Simulation summary

When infinite-layer CuCaO₂ (uniaxially strained by +1.5% along [110], zero transverse strain) is calculated with PBEsol (remark: without LO-TO splitting), the top optical phonon is 575 cm-1. In the lab, CuCaO2 (infinite-layer, P4/mmm) shows a highest zone-centre phonon of 573 cm⁻¹ (film, 300 K, infrared reflectivity).
We ran PBEsol on Al₂Ga₂BAs₅ [R3m, rhombohedral] (remark: without LO-TO splitting) and found that its top optical phonon is 631 cm-1.
When NiYGe₂ [R3̄m, rhombohedral] is calculated with HSE06 (remark: without LO-TO splitting), the top optical phonon is 249 cm-1.
We ran r2SCAN+U on Fe₂Sr₃O₅Cl₂ [I4/mmm, tetragonal] (remark: without LO-TO splitting) and found that its top optical phonon is 769 cm-1.
When GeSi₅C₅Sn [P3m1, trigonal] (under 10 GPa pressure) is calculated with GFN1-xTB (tight binding) (remark: without LO-TO splitting), the top optical phonon is 894 cm-1.
When cubic perovskite MoBaO₃ [Pm3̄m, cubic] (+2.4% equibiaxial strain in (001)) is calculated with r2SCAN (remark: without LO-TO splitting), the top optical phonon is 565 cm-1.
When SiGe3O8 [P-4] is calculated with LDA (remark: without LO-TO splitting), the top optical phonon is 986 cm-1.
We ran r2SCAN on LiCs₂PO₄ [Cmc2₁, orthorhombic] (remark: without LO-TO splitting) and found that its top optical phonon is 1050 cm-1.
When ZrAg₂P₂ [P3̄m1, trigonal] is calculated with PET-OMat-S (machine-learned potential) (remark: without LO-TO splitting), the top optical phonon is 274 cm-1.
We ran MACE-MPA-0 (machine-learned potential) on In₃Ir₄Fe [P4/mmm, tetragonal] (remark: without LO-TO splitting) and found that its top optical phonon is 199 cm-1.
We ran HSE06 on SnW₃ [Pm3̄n, cubic] (remark: without LO-TO splitting) and found that its top optical phonon is 225 cm-1.
We ran PBEsol on scheelite WSrO₄ [I4₁/a, tetragonal] (remark: without LO-TO splitting) and found that its top optical phonon is 915 cm-1. Measurements on WSrO4 (I41/a) find a highest zone-centre phonon of 921 cm⁻¹ (room-temperature Raman scattering).
We ran r2SCAN on A-type Y2O3 [P-3m1] (remark: without LO-TO splitting) and found that its top optical phonon is 503 cm-1. As measured, Y2O3 (Ia-3) has a highest zone-centre phonon of 592 cm⁻¹ (powder, Raman).
When Rh₃Mn₂Cd [P4/mmm, tetragonal] is calculated with PET-OMat-S (machine-learned potential) (remark: without LO-TO splitting), the top optical phonon is 254 cm-1.
We ran r2SCAN on Ta₆Th₂O₁₉ [P6₃/mcm, hexagonal] (remark: has imaginary modes; without LO-TO splitting) and found that its top optical phonon is 984 cm-1.
We ran r2SCAN on Bi₃O₃S [R3̄, rhombohedral] (remark: has imaginary modes; without LO-TO splitting) and found that its top optical phonon is 489 cm-1.